{"formula": "EuCuCoP2", "sg": "I-4m2", "xc": "MACE-MPA-0 (machine-learned potential)", "remark": "without LO-TO splitting", "top zone-centre optical mode [cm^-1]": 307}
{"formula": "Hg3ZnSTe3", "sg": "R3m", "xc": "r²SCAN", "remark": "without LO-TO splitting", "top zone-centre optical mode [cm^-1]": 246}
{"formula": "Cd6ZnSe7", "sg": "R3m", "xc": "Stillinger-Weber (force field)", "remark": "without LO-TO splitting", "top zone-centre optical mode [cm^-1]": 308}
{"formula": "V2TiMoSi4", "sg": "Pmm2", "xc": "GGA-PBEsol", "remark": "without LO-TO splitting", "top zone-centre optical mode [cm^-1]": 451}
{"formula": "orthorhombic tritantalum pentanitride", "xc": "optB88-vdW", "remark": "without LO-TO splitting", "top zone-centre optical mode [cm^-1]": 875, "measured": "Ta3N5 (orthorhombic Ta3N5, Cmcm): highest zone-centre phonon 910 cm⁻¹ (film, 300 K, Raman spectroscopy)"}
{"formula": "Ag2Al2STeSe2", "sg": "C2", "case": "(001) plane strained biaxially by -0.5%", "xc": "r²SCAN", "remark": "without LO-TO splitting", "top zone-centre optical mode [cm^-1]": 416}
{"formula": "CsK2TlCl4", "sg": "P2/m", "xc": "GGA-PBEsol", "remark": "without LO-TO splitting", "top zone-centre optical mode [cm^-1]": 154}
{"formula": "TiRuCoP2", "sg": "I-4m2", "xc": "PET-OMat-S (machine-learned potential)", "remark": "without LO-TO splitting", "top zone-centre optical mode [cm^-1]": 550}
{"formula": "CsAg(NO3)2", "sg": "C2/m", "xc": "r²SCAN", "remark": "without LO-TO splitting", "top zone-centre optical mode [cm^-1]": 1491}
{"formula": "VSbF5", "sg": "C2/c", "xc": "r2SCAN+U", "remark": "has imaginary modes; without LO-TO splitting", "top zone-centre optical mode [cm^-1]": 541}
{"formula": "CrNbVO6", "sg": "P42nm", "xc": "r2SCAN+U", "remark": "has imaginary modes; without LO-TO splitting", "top zone-centre optical mode [cm^-1]": 819}
{"formula": "Mo2GaC MAX phase", "case": "(0001) plane strained biaxially by +2%", "xc": "HSEsol", "remark": "without LO-TO splitting", "top zone-centre optical mode [cm^-1]": 628}
{"formula": "La2AsTe", "sg": "P4/mmm", "xc": "SevenNet-0 (machine-learned potential)", "remark": "without LO-TO splitting", "top zone-centre optical mode [cm^-1]": 139}
{"formula": "La6IrO12", "sg": "R-3", "xc": "r²SCAN", "remark": "without LO-TO splitting", "top zone-centre optical mode [cm^-1]": 674}
{"formula": "Ce2Au2O2TeS", "sg": "Imma", "xc": "MACE-MPA-0 (machine-learned potential)", "remark": "without LO-TO splitting", "top zone-centre optical mode [cm^-1]": 458}
{"formula": "wurtzite InN", "sg": "P63mc", "case": "+2.25% biaxial strain in the (0001) plane", "xc": "DFT-LDA", "remark": "without LO-TO splitting", "top zone-centre optical mode [cm^-1]": 558, "measured": "InN (F-43m): highest zone-centre phonon 457 cm⁻¹ (film, Raman scattering)"}
{"formula": "Ti5PdSb2", "sg": "I4/mcm", "xc": "GGA-PBEsol", "remark": "without LO-TO splitting", "top zone-centre optical mode [cm^-1]": 322}
{"formula": "lithium iodide (LiI)", "sg": "P-3m1", "xc": "rVV10", "remark": "without LO-TO splitting", "top zone-centre optical mode [cm^-1]": 290, "measured": "LiI (Fm-3m): highest zone-centre phonon 144 cm⁻¹ (film, far-infrared transmission)"}
{"formula": "barium metaantimonate (BaSb2O6)", "sg": "P4/mmm", "case": "(001) plane strained biaxially by +1%", "xc": "GGA-PBEsol", "remark": "without LO-TO splitting", "top zone-centre optical mode [cm^-1]": 852}
{"formula": "LuIrFeB2", "sg": "I-4m2", "xc": "MACE-MPA-0 (machine-learned potential)", "remark": "without LO-TO splitting", "top zone-centre optical mode [cm^-1]": 548}
{"formula": "PbSn2Be2Te5", "sg": "I4mm", "xc": "PET-OMat-S (machine-learned potential)", "remark": "without LO-TO splitting", "top zone-centre optical mode [cm^-1]": 474}
{"formula": "InGa3Te3S", "sg": "P3m1", "case": "at p = 1 GPa", "xc": "MACE-MPA-0+D3(BJ) (machine-learned potential)", "remark": "without LO-TO splitting", "top zone-centre optical mode [cm^-1]": 266}
{"formula": "Rb2KNi2F7", "sg": "I4/mmm", "xc": "r2SCAN+U", "remark": "without LO-TO splitting", "top zone-centre optical mode [cm^-1]": 471}
{"formula": "Y2Cu2O2TeS", "sg": "P4mm", "xc": "r²SCAN", "remark": "without LO-TO splitting", "top zone-centre optical mode [cm^-1]": 520}